Crystal & Symmetry & Method & Remark & Result & experimental value \\
\hline
Ba2Mn3AsP3 & Imm2 & r2SCAN meta-GGA & - & largest atomic magnetic moment 3.74 μ_B; saturation magnetic polarisation J_s 0.00 T; energy by which FM order is favored over the best competing order -514 meV per magnetic atom & - \\
Pb2MnSiO6 & R3 & r2SCAN+U & - & largest atomic magnetic moment 2.59 μ_B; saturation magnetic polarisation J_s 0.00 T; energy by which FM order is favored over the best competing order -1 meV per magnetic atom & - \\
CuRuO2 & R-3m & r2SCAN meta-GGA & - & largest atomic magnetic moment 0.73 μ_B; saturation magnetic polarisation J_s 0.26 T; absolute spin polarisation at the Fermi level 100 %; energy by which FM order is favored over the best competing order 2 meV per magnetic atom & - \\
Be4CoS5 & I-4 & r2SCAN meta-GGA & - & largest atomic magnetic moment 2.33 μ_B; saturation magnetic polarisation J_s 0.00 T; energy by which FM order is favored over the best competing order -2 meV per magnetic atom & - \\
MnF3 & P312 & r2SCAN+U & the magnetic order is undecided & largest atomic magnetic moment 4.26 μ_B; saturation magnetic polarisation J_s 0.78 T; energy by which FM order is favored over the best competing order 0.0 meV per magnetic atom & MnF3 (monoclinic, C2/c): ordered moment = 4 μB (for Mn, neutron diffraction) \\
MnRu4Si3 & Im-3m & GGA-PBE & - & largest atomic magnetic moment 2.84 μ_B; saturation magnetic polarisation J_s 0.34 T; absolute spin polarisation at the Fermi level 100 %; energy by which FM order is favored over the best competing order 34 meV per magnetic atom & - \\
MgNi5O6 & C2/m & r2SCAN+U & the magnetic order is undecided & largest atomic magnetic moment 1.67 μ_B; saturation magnetic polarisation J_s 0.21 T; energy by which FM order is favored over the best competing order -90 meV per magnetic atom & - \\
FeCoB & P4/mbm & GGA-PBE & - & largest atomic magnetic moment 1.94 μ_B; saturation magnetic polarisation J_s 1.31 T; absolute spin polarisation at the Fermi level 42 %; energy by which FM order is favored over the best competing order 61 meV per magnetic atom & - \\
manganese(II) oxide & Cmc2_1 & r2SCAN+U & - & largest atomic magnetic moment 4.00 μ_B; saturation magnetic polarisation J_s 0.00 T; energy by which FM order is favored over the best competing order -169 meV per magnetic atom & MnO (Fm-3m): ordered moment = 4.79 μB (for Mn) \\
Cr6Be7 & R-3m & GGA-PBE & - & largest atomic magnetic moment 0.78 μ_B; saturation magnetic polarisation J_s 0.00 T; absolute spin polarisation at the Fermi level 0.0 %; energy by which FM order is favored over the best competing order -2 meV per magnetic atom & - \\
manganese chromate & Cmmm & GGA-PBE & - & largest atomic magnetic moment 2.29 μ_B; saturation magnetic polarisation J_s 0.00 T; absolute spin polarisation at the Fermi level 0.0 %; energy by which FM order is favored over the best competing order -46 meV per magnetic atom & Mn0.5Cr0.5O2 (alloy, orthorhombically distorted rutile, CaCl2 type, Pnnm): saturation moment per atom = 0.107 μB \\
FeAsO4 & P21/c & r2SCAN+U & - & largest atomic magnetic moment 3.88 μ_B; saturation magnetic polarisation J_s 0.00 T; energy by which FM order is favored over the best competing order -33 meV per magnetic atom & - \\
CaFeGe2O6 & C2/c & r2SCAN+U & - & largest atomic magnetic moment 3.48 μ_B; saturation magnetic polarisation J_s 0.00 T; energy by which FM order is favored over the best competing order -3 meV per magnetic atom & ordered moment = 4.4 μB (for Fe, 4 K, neutron powder diffraction) \\
Cs2MgVCl6 & P-3m1 & r2SCAN+rVV10 & - & largest atomic magnetic moment 2.45 μ_B; saturation magnetic polarisation J_s 0.00 T; energy by which FM order is favored over the best competing order -2 meV per magnetic atom & - \\
Ni6MnO7 & R-3m & r2SCAN+U & - & largest atomic magnetic moment 4.18 μ_B & - \\
MnCuP & P4_222 & HSE06 hybrid DFT & - & largest atomic magnetic moment 4.09 μ_B; saturation magnetic polarisation J_s 0.00 T & - \\